Simulation summary

Within r2SCAN with the coupling to phonons, Mo is found to have an electronic heat capacity coefficient calculated with r2SCAN, after any correction for spin-orbit interaction of 1.82 mJ/(mol K²). Experiment gives Mo (Im-3m) a Sommerfeld coefficient of 1.75 mJ/(mol K²) (enriched isotope Mo-96, ac calorimetry).

Within Eliashberg theory (on r2SCAN's linear response, with PBEsol's spin-orbit correction), kotulskite (PdTe) in P6_3/mmc is found to have an electronic heat capacity coefficient calculated with r2SCAN, after any correction for spin-orbit interaction of 6.13 mJ/(mol K²), a T_c (anisotropic Eliashberg, r2SCAN, any SOC correction included) of 4.3 K, an electron-phonon coupling constant of 0.81, an isotropic Eliashberg T_c of 4.1 K, a r2SCAN Fermi-surface spread of the superconducting gap Δ_k, including any spin-orbit correction of 35 % and a r2SCAN London penetration depth λ_L in the clean limit, including any SOC correction of 50 nm. In experiments on PdTe (P63/mmc), the Sommerfeld coefficient is 6.3 mJ/(mol K²) (below 10 K, from the heat capacity, on a polycrystal), the electron–phonon coupling constant is 0.7 (polycrystal, by McMillan's formula, McMillan formula from Tc and a Debye temperature of 200 K) and the superconducting temperature is 3.85 K (B8_1).

V2C in P-3m1 was studied in r2SCAN with the coupling to phonons, where its electronic heat capacity coefficient calculated with r2SCAN, after any correction for spin-orbit interaction equals 2.69 mJ/(mol K²). In experiments on VC0.5 (alloy, orthorhombic, Pbcn), the Sommerfeld coefficient is 2.27 mJ/(mol K²).

Within Eliashberg theory (on r2SCAN's linear response, with PBEsol's spin-orbit correction), body-centered cubic Ta is found to have an electronic heat capacity coefficient calculated with r2SCAN, after any correction for spin-orbit interaction of 5.96 mJ/(mol K²), a T_c (anisotropic Eliashberg, r2SCAN, any SOC correction included) of 8.9 K, an electron-phonon coupling constant of 1.02, an isotropic Eliashberg T_c of 8.6 K, a r2SCAN Fermi-surface spread of the superconducting gap Δ_k, including any spin-orbit correction of 27 % and a r2SCAN London penetration depth λ_L in the clean limit, including any SOC correction of 32 nm. In the lab, it shows a Sommerfeld coefficient of 5.9 mJ/(mol K²) (normal state, low-temperature heat capacity), an electron–phonon coupling constant of 0.73 (tunnelling) and a superconducting temperature of 4.39 K (A2).

Within r2SCAN with the coupling to phonons, TiB in Pnma is found to have an electronic heat capacity coefficient calculated with r2SCAN, after any correction for spin-orbit interaction of 2.77 mJ/(mol K²). Experimentally, it has a Sommerfeld coefficient of 2.96 mJ/(mol K²).

Within Eliashberg theory (on r2SCAN's linear response, with PBEsol's spin-orbit correction), CdI2-type PdTe2 is found to have an electronic heat capacity coefficient calculated with r2SCAN, after any correction for spin-orbit interaction of 5.42 mJ/(mol K²), a T_c (anisotropic Eliashberg, r2SCAN, any SOC correction included) of 1.4 K, an electron-phonon coupling constant of 0.55, a r2SCAN superconducting transition temperature from isotropic Eliashberg theory including any spin-orbit correction of 1.1 K, a r2SCAN Fermi-surface spread of the superconducting gap Δ_k, including any spin-orbit correction of 65 % and a r2SCAN London penetration depth λ_L in the clean limit, including any SOC correction of 50 nm. Measurements on PdTe2 (P-3m1) find a Sommerfeld coefficient of 6 mJ/(mol K²) (from 0.4 to 3 K, from the normal state's heat capacity, on a single crystal) and an electron–phonon coupling constant of 0.59 (polycrystal, by McMillan's formula, McMillan formula with mu* = 0.13).

Within r2SCAN with the coupling to phonons, 413 MAX phase AlTi4N3 is found to have an electronic heat capacity coefficient calculated with r2SCAN, after any correction for spin-orbit interaction of 2.76 mJ/(mol K²). As measured, AlTi4N3 (P63/mmc) has a Sommerfeld coefficient of 8.08 mJ/(mol K²).

C40 NbGe2 was studied in r2SCAN with the coupling to phonons, where its electronic heat capacity coefficient calculated with r2SCAN, after any correction for spin-orbit interaction equals 7.04 mJ/(mol K²). Experiment gives it a Sommerfeld coefficient of 7.35 mJ/(mol K²) (by heat capacity, on a single crystal).

ScS in P6_3/mmc (spin-orbit: if heavy) was studied in r2SCAN with the coupling to phonons, where its electronic heat capacity coefficient calculated with r2SCAN, after any correction for spin-orbit interaction equals 3.95 mJ/(mol K²). Experimentally, ScS (Fm-3m) has a Sommerfeld coefficient of 5.16 mJ/(mol K²) (below 9 K, from the specific heat, on a polycrystal).

Within r2SCAN with the coupling to phonons, AlB2-type VB2 is found to have an electronic heat capacity coefficient calculated with r2SCAN, after any correction for spin-orbit interaction of 3.79 mJ/(mol K²). Experimentally, it has a Sommerfeld coefficient of 4.83 mJ/(mol K²).

Mo2C in P-31m was studied in r2SCAN with the coupling to phonons, where its electronic heat capacity coefficient calculated with r2SCAN, after any correction for spin-orbit interaction equals 9.14 mJ/(mol K²). In the lab, MoC0.5 (α-Mo2C, orthorhombic, Pbcn) shows a Sommerfeld coefficient of 3.41 mJ/(mol K²) (carbon ordered, low-temperature heat capacity).

AlB2-type MgB2 in P6/mmm was studied in r2SCAN with the coupling to phonons, where its electronic heat capacity coefficient calculated with r2SCAN, after any correction for spin-orbit interaction equals 2.56 mJ/(mol K²). In the lab, it shows a Sommerfeld coefficient of 2.601 mJ/(mol K²) (specific heat).